PBEsol gives CaPtGa6 (space group P4/mmm, #123) (-0.5% isotropic strain within the (001) plane) a computed electronic band gap of 0.00 eV.
HSE06+D3 gives BeAlAsTe (space group R3m, #160) a computed electronic band gap of 2.23 eV.
PBEsol+SOC gives TaZnAl2 (space group I4/mmm, #139) a computed electronic band gap of 0.00 eV.
r2SCAN+rVV10 predicts that C20H26CuN4O8 (space group P-1, #2) has a computed electronic band gap of 1.65 eV.
HSE06 gives NaGaSnP2 (space group P63mc, #186) a computed electronic band gap of 1.19 eV.
r2SCAN gives ullmannite-type IrSbSe a computed electronic band gap of 1.48 eV.
r2SCAN+rVV10 predicts that Cs2GeCl5F (space group I4mm, #107) has a computed electronic band gap of 2.91 eV.
HSE06 predicts that AgAuV2S4 (space group P-3m1, #164) has a computed electronic band gap of 0.24 eV.
HSE06 gives Ni2SiO4 (space group Fd-3m) a computed electronic band gap of 4.94 eV.
HSE06 gives Ba2ScBiO6 (space group Fm-3m) a computed electronic band gap of 3.63 eV.
r2SCAN+rVV10 predicts that CsAlThS4 (space group P21/m, #11) has a computed electronic band gap of 2.76 eV.
HSE06 predicts that AgAuCdO2 (space group C2/c, #15) has a computed electronic band gap of 1.06 eV.
B1WC predicts that CdHgZn2Te4 (space group R3m, #160) has a computed electronic band gap of 1.01 eV.
GW (G₀W₀@r2SCAN) predicts that In5As3Se3 (space group Pmm2) has a computed electronic band gap of 1.01 eV.
r2SCAN predicts that Mg3PtAu2 (space group P4/mmm) has a computed electronic band gap of 0.00 eV.
r2SCAN gives WRh2Zn2 (space group Cmmm, #65) a computed electronic band gap of 0.00 eV.
r2SCAN gives NiPt2Ag (space group P4/mmm) a computed electronic band gap of 0.00 eV.
r2SCAN predicts that Sc4BiAsTe2 (space group P2/m, #10) has a computed electronic band gap of 0.00 eV.
HSE06 gives Na3La2PaS6 (space group C2/m, #12) a computed electronic band gap of 0.00 eV.
HSE06 predicts that the (010) surface plane of BaSrGe2 (space group Pmc21, #26) (slab thickness = 12.5 Å) has a computed electronic band gap of 0.00 eV.
HSE06 predicts that Cs2Tm2HfTe6 (space group C2/m) (remark: 4f levels left out) has a computed electronic band gap of 1.43 eV.
r2SCAN0 gives CaF2 (space group Fm-3m) a computed electronic band gap of 10.45 eV. In experiments on it, the band gap is 12.6 eV.
HSE12 predicts that AgAl2O3Br (space group Cm, #8) has a computed electronic band gap of 2.34 eV.
HSE06 predicts that C21H30AuF6Sb (space group R3, #146) has a computed electronic band gap of 4.70 eV.
HSE06 predicts that Li3LuAs2 (space group P-3m1, #164) has a computed electronic band gap of 0.66 eV.
HSE06 predicts that Ag3Cu2F7 (space group I4/mmm, #139) has a computed electronic band gap of 2.18 eV.
PBEsol predicts that SnO2 (space group Pbca, #61) has a computed electronic band gap of 0.86 eV. As measured, SnO2 (rutile, P42/mnm) has a band gap of 3.5 eV.
r2SCAN gives V3FeAs4 (space group Pm) a computed electronic band gap of 0.00 eV.
rev-vdW-DF2 gives YNbGe (space group P4/nmm, #129) a computed electronic band gap of 0.00 eV.
HSE06 predicts that La4Co3O10 (space group P21/c, #14) has a computed electronic band gap of 0.00 eV.
r2SCAN predicts that Ga3PAs2 (space group P-3m1, #164) (in the unit cell of In3PAs2) has a computed electronic band gap of 0.00 eV.
HSE06 predicts that Na3BiO4 (space group P2/c, #13) has a computed electronic band gap of 2.58 eV. Experimentally, it has a band gap of 2.61 eV (monoclinic, powder).